According to lab measurements, Na6Au2O6 (P42/mnm, Z = 2, single crystal, X-ray diffraction) has a volume of the unit cell of 403.7 Å³. According to lab measurements, MoB2 (hexagonal, P6/mmm, 3 atoms per cell) has a volume of the unit cell of 24.16 Å³. In the laboratory, MgCu2 (cubic Laves, MgCu2 type, Fd-3m, Z = 8) shows a volume of the unit cell of 350.4 Å³. According to lab measurements, LiH4SNO4 (Pca21, Z = 8, 300 K, diffraction) has a volume of the unit cell of 872.3 Å³.